{"compound": "KGaGeS4", "space_group": "I-4", "method": "HSE06", "volume [Å³ per atom]": 26}
{"compound": "NbCo2Cu", "space_group": "P4/mmm", "method": "r2SCAN", "volume [Å³ per atom]": 12}
{"compound": "AgBi3O6", "space_group": "P2/m", "method": "HSE06", "volume [Å³ per atom]": 15}
{"compound": "CsKSiSe2S", "space_group": "C2/m", "method": "r2SCAN+rVV10", "volume [Å³ per atom]": 32}
{"compound": "RaCrSeO6", "space_group": "P312", "system": "at 6 GPa", "method": "PBEsol", "volume [Å³ per atom]": 13}
{"compound": "Hf4CoC2", "space_group": "Cmcm", "method": "r2SCAN", "volume [Å³ per atom]": 15}
{"compound": "Ta5Cu", "space_group": "P4/mmm", "method": "r2SCAN", "volume [Å³ per atom]": 17}
{"compound": "Y5In2Sn", "space_group": "I4/mcm", "method": "r2SCAN", "volume [Å³ per atom]": 29}
{"compound": "ordered Hf0.5Zr0.5TiAs", "space_group": "I4mm", "system": "at 10 GPa", "method": "MACE-MPA-0 (machine-learned potential)", "volume [Å³ per atom]": 16}
{"compound": "YBi3Se6", "space_group": "P21/m", "method": "r2SCAN+rVV10", "volume [Å³ per atom]": 28}
{"compound": "L10 VRh", "method": "SCAN+rVV10", "volume [Å³ per atom]": 13, "lab value": "volume 13.58 Å³/atom (diffraction)"}
{"compound": "SrMg2InGe", "space_group": "I4mm", "method": "LDA", "volume [Å³ per atom]": 24}
{"compound": "NaLa2O3H", "space_group": "Immm", "method": "r2SCAN", "volume [Å³ per atom]": 14}
{"compound": "Sc2Ni2Ge", "space_group": "Immm", "system": "+2% biaxial strain in the (010) plane", "method": "r2SCAN", "volume [Å³ per atom]": 16}
{"compound": "spinel CdFe2O4", "space_group": "Fd-3m", "method": "LAK", "volume [Å³ per atom]": 12}
{"compound": "Y(OH)2Br", "space_group": "P2_1/m", "method": "r2SCAN+rVV10", "volume [Å³ per atom]": 13}
{"compound": "Ca3Ag2Al", "space_group": "Cmmm", "method": "HSE06", "volume [Å³ per atom]": 26}
{"compound": "ordered CuIn0.5Al0.5SSe", "space_group": "P1", "method": "PET-MAD-S 1.6 (machine-learned potential)", "volume [Å³ per atom]": 21}
{"compound": "Cr2Pd3Pt5", "space_group": "Pm", "system": "FM spin arrangement", "method": "r2SCAN+rVV10", "volume [Å³ per atom]": 15}
{"compound": "Rb2HgSe2", "space_group": "Pbam", "method": "r2SCAN+rVV10", "volume [Å³ per atom]": 36}
{"compound": "ordered MgHf0.5Zr1.5In3", "space_group": "I4mm", "method": "r2SCAN+SOC", "volume [Å³ per atom]": 22}
{"compound": "Li2N3Br", "space_group": "P4/mbm", "method": "optB88-vdW", "volume [Å³ per atom]": 15}
{"compound": "Rn", "space_group": "P6_3/mmc", "system": "at 3 GPa", "method": "rVV10", "volume [Å³ per atom]": 47}
{"compound": "KDyTe2", "space_group": "R-3m", "method": "PBEsol", "volume [Å³ per atom]": 34}